{"compound": "Mn12Rh4N", "space_group": "P2/m", "method": "r2SCAN meta-GGA", "ΔE_f [eV atom⁻¹]": -0.4}
{"compound": "tetragonal BeK3F5", "space_group": "I4/mcm, No. 140", "method": "r2SCAN meta-GGA", "B/G": 1.78, "longitudinal acoustic velocity [km s⁻¹]": 4.83, "v_t [km s⁻¹]": 2.74, "v_m [km s⁻¹]": 3.04, "θ_Debye [K]": 368, "minimum lattice thermal conductivity κ_min [W m-1 K-1]": 0.94}
{"compound": "monoclinic Sc3SbTe2", "space_group": "C2/c, No. 15", "method": "r2SCAN+rVV10", "⟨q_Bader⟩(Sc) [e]": 1.54, "⟨q_Bader⟩(Sb) [e]": -1.77, "⟨q_Bader⟩(Te) [e]": -1.43}
{"compound": "monoclinic NpSc2Ca3N6", "space_group": "C2/m, No. 12", "method": "r2SCAN meta-GGA", "separation of the two highest valence bands in the VBM spin channel [eV]": 0.41, "splitting between the highest spin-up and highest spin-down valence states [eV]": 0.28}
{"compound": "tetragonal SnScY(100)", "space_group": "P4/nmm, No. 129", "system": "thickness t = 10.9 Å", "method": "DFT (PBEsol)", "average DOS within approximately ±0.2 eV of the Fermi level [states/eV per atom]": 1.333}
{"compound": "a-Al2O3 covered by Ni3Re", "method": "r2SCAN meta-GGA", "remark": "a learned potential made the glass", "work function Φ of the detached electrode [eV]": 4.435, "ideal work of separation with unrelaxed surfaces [J/m²]": 1.530}
{"compound": "rhombohedral AlIr3Pu2", "space_group": "R-3m, No. 166", "method": "r2SCAN meta-GGA", "calculated band gap [eV]": 0.0}
{"compound": "Ca5MgBr12", "space_group": "C2/m", "method": "r2SCAN+rVV10", "hull distance [meV atom⁻¹]": 8, "cohesive energy of the solid [eV atom⁻¹]": 3.90, "density [g/cm³]": 3.50}
{"compound": "orthorhombic MoTaHf", "space_group": "Imma, No. 74", "method": "r2SCAN meta-GGA", "bulk modulus K [GPa]": 185}
{"compound": "monoclinic W2InAgO8", "space_group": "P2/c, No. 13", "system": "vacant O site (Va_{O}), Wyckoff site 4g, x = 0.15, y = 0.13, z = 0.62, growth conditions minimizing the defect's E_form", "method": "r2SCAN with HSE06 band edges", "formation energy (charge +2, Fermi level at VBM) [eV]": -0.64, "formation energy (charge +1, Fermi level at VBM) [eV]": 1.28, "formation energy (charge 0, Fermi level at VBM) [eV]": 3.81, "formation energy (charge -1, Fermi level at VBM) [eV]": 6.57}
{"compound": "Sr2Sb2O2Se3", "space_group": "C2/m", "method": "r2SCAN with spin–orbit coupling", "remark": "The undoped crystal's own electrons and holes change the coefficient by 10 μV/K or more up to 10¹⁸ per cm³ at 900 K, and the second set's often at heavier doping and lower temperature too. Those values hang on the gap, and on giving electrons and holes the same relaxation time. r2SCAN usually makes a gap too narrow. HSE06 gives these bands a gap of 1.12 eV", "S (undoped, τ ∝ 1/DOS, 600 K) [μV/K]": 342, "S (undoped, τ ∝ 1/DOS, 900 K) [μV/K]": 271}
{"compound": "tetragonal GaInSb2", "space_group": "I-42d, No. 122", "method": "r2SCAN+rVV10", "average phonon frequency [1/cm]": 132, "Debye temperature from the first moment of the phonon density of states [K]": 253, "maximum phonon gap width Δω_max [1/cm]": 18, "energy of zero-point lattice vibrations [meV atom⁻¹]": 24.6, "c_V(298 K) [kJ/(kg K)]": 0.224}
{"compound": "monoclinic Bi2Au2K2RbCs", "space_group": "Pm, No. 6", "method": "mBEEF", "ΔE_f [eV atom⁻¹]": -0.5}
{"compound": "monoclinic MoLaBO6", "space_group": "P2_1, No. 4", "method": "r2SCAN meta-GGA", "n(B 2p) per atom summed over filled states": 1.1, "occupied B 2p band center relative to the valence band maximum [eV]": -5.06, "n(O 2p) per atom summed over filled states": 4.8, "occupied O 2p band center relative to the valence band maximum [eV]": -2.11}
{"compound": "tetragonal ScYN2", "space_group": "P4/mmm, No. 123", "system": "free carriers (electrons)", "method": "r2SCAN with spin–orbit coupling", "remark": "The undoped crystal's own electrons and holes change the coefficient by 10 μV/K or more up to 10¹⁸ per cm³ at 600 K and up to 10¹⁹ at 900 K, and the second set's often at heavier doping and lower temperature too. Those values hang on the gap, and on giving electrons and holes the same relaxation time. r2SCAN usually makes a gap too narrow. HSE06 gives these bands a gap of 0.97 eV", "maximum S²σ/τ at 300 K [×10¹⁰ W/(m K² s)]": 9.7, "maximum S²σ/τ at 600 K [×10¹⁰ W/(m K² s)]": 26, "maximum S²σ/τ at 900 K [×10¹⁰ W/(m K² s)]": 47}
{"compound": "hexagonal Sn3La", "space_group": "P6_3/mmc, No. 194", "method": "r2SCAN meta-GGA", "imaginary part of the interband dielectric function at 3 eV": 16, "imaginary part of the interband dielectric function at 5 eV": 7.7}
{"compound": "LaPdZn4", "space_group": "Pmma", "method": "r2SCAN meta-GGA", "G-modulus [GPa]": 18.0, "Young's modulus E [GPa]": 50.0, "Poisson's ratio": 0.39, "density [g/cm³]": 7.48, "bulk modulus −V(∂P/∂V) [GPa]": 77.1, "A_U": 3.7}
{"compound": "La4CTe", "space_group": "C2/c", "method": "r2SCAN meta-GGA", "total magnetic moment per atom [Bohr magnetons per atom]": 0.2}
{"compound": "trigonal GaAgBaF6", "space_group": "P312, No. 149", "method": "r2SCAN meta-GGA", "valence-band hole effective mass within the ab plane [m₀]": 47}
{"compound": "rhombohedral CSi3", "space_group": "R-3m, No. 166", "method": "MACE-MPA-0 (machine-learned potential)", "average volume per atom [A^3/atom]": 15}
{"compound": "rhombohedral Sn2S3", "space_group": "R-3m, No. 166", "experimental value": "Sn2S3 (Pnma): volume = 23.28 Å³/atom (diffraction)", "method": "DFT-LDA", "average volume per atom [A^3/atom]": 22}
{"compound": "Zr2MnAl", "space_group": "P4/mmm", "method": "r2SCAN meta-GGA", "partial DOS of Zr 4d states at E_F per eV and Zr atom": 0.66, "partial DOS of Mn 3d states at E_F per eV and Mn atom": 0.37, "partial DOS of Al 3p states at E_F per eV and Al atom": 0.20}
{"compound": "orthorhombic Cr2CaO4", "space_group": "Pnma, No. 62", "system": "T = 300 K", "method": "r2SCAN+U", "median speed of heat-carrying phonons along the highest-κ direction [km s⁻¹]": 3.2, "median relaxation time of heat-carrying phonons along the highest-κ direction [ps]": 6.5}
{"compound": "tetragonal GaPd7Te2", "space_group": "I4/mmm, No. 139", "method": "r2SCAN meta-GGA", "imaginary part of the interband dielectric function at 3 eV": 9.4, "imaginary part of the interband dielectric function at 5 eV": 6.2}